PBEsol run on In3Ru (space group P4_2/mnm, #136) finished: computed direct band gap = 0.594 eV
mBEEF run on Al7CuNiPt3 (space group Amm2, #38), neutral vacant aluminum site (site 4 of 5), 24-atom supercell, elemental reference states (remark: doubtful: it includes the strain energy of another functional's geometry) finished: energy of formation = 2.67 eV
HSE06 run on NiPt8 (001) surface (space group I4/mmm, #139), slab thickness = 7.7 Å finished: computed band-gap energy = 0.00 eV
r²SCAN+rVV10 run on SnCa4Te5 (space group I4/mmm, #139), at T = 300 K finished: median free path ℓ of the phonons that carry heat = 17 nm, v_median of heat-carrying phonons = 1.8 km/s, median τ of heat-carrying phonons = 8.4 ps
r²SCAN+rVV10 run on amorphous arsenic-tellurium-selenium (29 at.% As, 18 at.% Te and 53 at.% Se) (remark: a learned potential made the glass) finished: cv (harmonic, 500 K) = 0.284 J/(g K), cv (harmonic, 600 K) = 0.285 J/(g K)
r2SCAN run on Ga2IrSr (space group Cmcm, #63) finished: Ir 5d orbital occupancy per atom = 8.2, centroid of the occupied Ir 5d PDOS (EF = 0) = -2.60 eV, Ga 4s orbital occupancy per atom = 1.2, centroid of the occupied Ga 4s PDOS (EF = 0) = -6.51 eV, Ga 4p orbital occupancy per atom = 2.3, centroid of the occupied Ga 4p PDOS (EF = 0) = -2.99 eV
r²SCAN+rVV10 run on amorphous germanium-antimony-selenium-sulfur (12 at.% Ge, 22 at.% Sb, 13 at.% Se and 53 at.% S) (remark: a learned potential made the glass) finished: cv (harmonic, 500 K) = 0.384 J/(g K), cv (harmonic, 600 K) = 0.388 J/(g K)
r2SCAN run on Co2Al5 (space group P63/mmc) finished: mean imaginary part of the interband dielectric function from 800 to 2500 nm = 35
r2SCAN run on Fe4ThSb12 (space group Im-3, #204) finished: computed minimum direct energy gap = 0.83 eV, bandgap calculated with spin–orbit coupling (SOC) = 0.57 eV
HSEsol run on MnCo2Al3 (space group P4/mmm) (remark: doubtful) finished: V/N = 12.7 A^3/atom
r²SCAN with HSE06 band edges run on Rh2HgSe4 (space group Fd-3m, #227), rhodium on the mercury site finished: 0–0 transition energy for hole capture starting from charge state -1 = 0.75 eV, Franck–Condon relaxation energy on hole trapping by the -1 charge state = 0.07 eV, PL band maximum ħω_max for radiative capture of a VBM hole in charge state -1 = 0.68 eV, free-to-bound emission linewidth at 300 K (hole capture in charge state -1) = 0.14 eV
r2SCAN run on PdTi6N (space group P-1, #2) finished: product of resistivity and electron mean free path along the least favourable axis = 25.5 ×10⁻¹⁶ Ω m²
r2SCAN run on Rh5PdTe8 (space group F-43m, #216) finished: electronic DOS at the Fermi energy = 0.51 per eV per atom
r2SCAN run on Bi2GaAu2 (space group C2/m, #12) finished: electric field gradient Vzz at Ga = 4.31 ×10²¹ V/m², EFG asymmetry (Ga) = 0.73, magnitude of e²qQ/h at the Ga site = 17.8 MHz, highest NQR transition frequency for Ga = 9.67 MHz
HSE06 run on Ta2CuLaO7Cl (space group P4/mmm, #123) finished: highest Cu on-site moment magnitude within atom-centered spheres = 0.72 μ_B; vs measured: Ta2CuLaO7Cl (phase not stated): ordered moment = 0.69 μB (for Cu, neutron diffraction)
rVV10 run on C18H4Cl4As4S4 (space group P-1), -1.5% uniaxial strain along [001] finished: V/N = 15.8 A^3/atom
r2SCAN run on NpLiClF4 (space group C2/m, #12) finished: effective hole mass parallel to a = 14 m₀, mh* (⊥ ab plane) = 29 m₀, hole effective mass along [010] = 36 m₀
r²SCAN+rVV10 run on Pca21 HfO2(100) on R-3m Bi2Te2S(0001) finished: separation work = 0.317 J m-2, minimum interfacial distance = 3.10 Å, dipole potential step across the interface = 0.629 eV
r2SCAN run on D022 TaNi3 (space group I4/mmm) finished: V/N = 12.0 A^3/atom; vs measured: volume = 12.26 Å³/atom (diffraction)
r2SCAN run on NiZr4C3 (space group P6_3/mmc, #194) finished: Zr 4d orbital occupancy per atom = 2.9, Ni 3d orbital occupancy per atom = 8.9, centroid of the occupied Ni 3d PDOS (EF = 0) = -1.88 eV, C 2p orbital occupancy per atom = 3.3, centroid of the occupied C 2p PDOS (EF = 0) = -2.86 eV
r2SCAN run on SnV7 (space group I4/mmm, #139) finished: log-log slope of magnetic moment versus volume = 5.48, bulk modulus under hydrostatic loading = 142 GPa
r²SCAN+rVV10 run on CuYRbBr6 (space group P1, #1) finished: hull distance = 56 meV per atom, cohesive energy Ec = 3.53 eV/atom, ρ = 3.91 g cm⁻³
r2SCAN run on AuPdSrSi2 (space group I-4m2, #119) finished: electric field gradient Vzz at Sr = -0.51 ×10²¹ V/m², EFG asymmetry (Sr) = 0.00, magnitude of e²qQ/h at the Sr site = 3.77 MHz, highest NQR transition frequency for Sr = 0.628 MHz, electric field gradient Vzz at Pd = 1.92 ×10²¹ V/m², EFG asymmetry (Pd) = 0.00
r2SCAN run on IrSr3C4 (space group C2/m, #12) finished: shear modulus G = 24.7 GPa, Young's modulus = 65.1 GPa, Poisson ratio = 0.32, ρ = 5.53 g cm⁻³, bulk modulus under hydrostatic loading = 58.4 GPa, universal elastic anisotropy (AU) = 4.2
HSE06 run on WCo6Mn6Ge5 (space group P-62m, #189), intermediate defect pair finished: density of states N(E) averaged over approximately EF ± 0.4 eV = 0.292 states/eV per atom, electron spin polarization in an energy window around EF = -19.12 %, largest on-site spin moment = 3.779 μ_B
r2SCAN run on MoRu2TiN4 (space group P3m1, #156) finished: ρ = 8.233 g cm⁻³, mean nearest-neighbour (NN) spacing = 2.041 Å, length of lattice vector a = 2.906 Å, unit-cell parameter c = 11.08 Å, average distance from the Ti site to its 6 nearest neighbors = 2.133 Å
r2SCAN run on GaPt8La3 (space group R3m, #160) finished: electric field gradient Vzz at Ga = -5.68 ×10²¹ V/m², EFG asymmetry (Ga) = 0.00, magnitude of e²qQ/h at the Ga site = 23.5 MHz, highest NQR transition frequency for Ga = 11.7 MHz
r2SCAN run on TaRu3Ge2 (space group P4/mmm) finished: bandgap calculated with spin–orbit coupling (SOC) = 0.00 eV
r²SCAN+rVV10 run on UPaK2S6 (space group P4/mmm, #123) finished: V/N = 28.1 A^3/atom
r2SCAN run on monoclinic HfO2 (space group P21/c), +1.5% shear strain between [100] and [010] finished: static dielectric constant ε0 = 17.7; vs measured: unstrained HfO2 (monoclinic, P21/c): static permittivity = 18 (298 K, approximate)
r2SCAN run on KCu2S2O10H2 (space group C2/m, #12) finished: constant-volume specific heat capacity at 298 K = 0.682 J/(g K)
HSE06 run on γ-GeTe (space group Pnma, #62) finished: computed minimum direct energy gap = 0.60 eV, bandgap calculated with spin–orbit coupling (SOC) = 0.51 eV, computed spin-orbit-corrected direct band-gap energy = 0.51 eV; vs measured: GeTe (R3m): optical gap = 0.8 eV (crystalline, approximate absorption edge, probably Burstein-shifted above the true gap)